First-principles data

Formula  Space group  System  Theory  Remark  Highest phonon wavenumber at q = 0 (without LO–TO splitting) [cm-1]  experimental value
hafnium(IV) telluride (HfTe₂)  #186  -  LDA  without LO-TO splitting  189  -
Ba1 Ni2 O7 Ti2  #139  -  SevenNet-0 (machine-learned potential)  not the ground state; without LO-TO splitting  571  -
Lu1 O12 Y7  #24  -  r²SCAN  without LO-TO splitting  596  -
C8H18N2O4  C2/m  at 4 GPa  PET-OMat-S+D3(BJ) (machine-learned potential)  without LO-TO splitting  3107  -
Hf4 N2 O5  #108  -  r²SCAN  without LO-TO splitting  786  -
Hf1 S3 Se7 Zr4  #156  -  PET-OMat-S+D3(BJ) (machine-learned potential)  without LO-TO splitting  323  -
3R-tungsten(IV) sulfide  -  [11̄00]–[112̄0] shear strain: +3%  PET-OMAD-S+D3(BJ) (machine-learned potential)  without LO-TO splitting  433  WS2 (P63/mmc): highest zone-centre phonon 438 cm⁻¹ (at 300 K, by infrared reflectance, on a pressed pellet)
RuFeCoGa  F-43m  -  MACE-MPA-0 (machine-learned potential)  without LO-TO splitting  217  -
Al1 Cd1 Ir1 Ti1  #216  -  r²SCAN  without LO-TO splitting  271  -
Tl2CN2  P-1  -  r²SCAN+rVV10  without LO-TO splitting  1950  -
Cu1 Rh2 Ru1 Zr8  #139  -  PBEsol  without LO-TO splitting  227  -
C2 Ge3 Pb1  #156  5 GPa  PBEsol  without LO-TO splitting  692  -
Al1 Hg1 Zr2  #38  -  PET-OMat-S (machine-learned potential)  without LO-TO splitting  320  -
Nb2 O6 Sc1  #14  -  r²SCAN  has imaginary modes; without LO-TO splitting  727  -
In6 O12 W1  #148  -3% (0001) biaxial strain  PBEsol  without LO-TO splitting  808  -
Ta2Li  P21/m  on the lattice of Ta2Cu  r²SCAN  without LO-TO splitting  501  -
Au2 O4 Zn1  #141  -  r²SCAN  without LO-TO splitting  709  -
R-phase bismuth iron oxide  -  ε_[0001] = -1%, uniaxial  MACE-MPA-0 (machine-learned potential)  without LO-TO splitting  549  unstrained BiFeO3 (R3c): highest zone-centre phonon 598.84 cm⁻¹ (E mode, highest Raman-active mode)
lanthanum sulfobromide (LaSBr)  #59  with the lattice vectors of DySBr  rVV10  without LO-TO splitting  296  -
MgNb2Ti  P4/mmm  -  r²SCAN  without LO-TO splitting  242  -
zirconium tritelluride (ZrTe₃)  #11  -  r²SCAN+rVV10  without LO-TO splitting  213  highest zone-centre phonon 216 cm⁻¹ (Ag diatomic Te-Te stretch, Raman)
ordered Sc₀.₂Al₀.₈N  #119  ε_[100] = -0.75%, uniaxial  r²SCAN  without LO-TO splitting  845  -
As1 Au1 Ca1  #186  -  PBEsol  without LO-TO splitting  224  -
gallium(III) arsenate (GaAsO₄)  #65  -  PBEsol  without LO-TO splitting  801  -
Ag1 F4 Y1  #123  -  PET-MAD-S 1.6+D3(BJ) (machine-learned potential)  without LO-TO splitting  419  -
Al3 Ga2 N2 P3  #160  -  PBEsol  without LO-TO splitting  704  -
Cu2 Mn1 S2 Se2 Ti1  #42  -  r²SCAN  not the ground state; without LO-TO splitting  397  -
Ag1 Cl4 Li3  #121  -  PBEsol  without LO-TO splitting  374  -
Ge2 P4 Sr3  #14  -  r²SCAN+rVV10  without LO-TO splitting  354  -
divanadium pentoxide (V₂O₅)  #12  -  r²SCAN+rVV10  without LO-TO splitting  1035  V2O5 (layered V2O5 (PDF 41-1426), Pmmn): highest zone-centre phonon 996 cm⁻¹ (powder, operando Raman spectroscopy)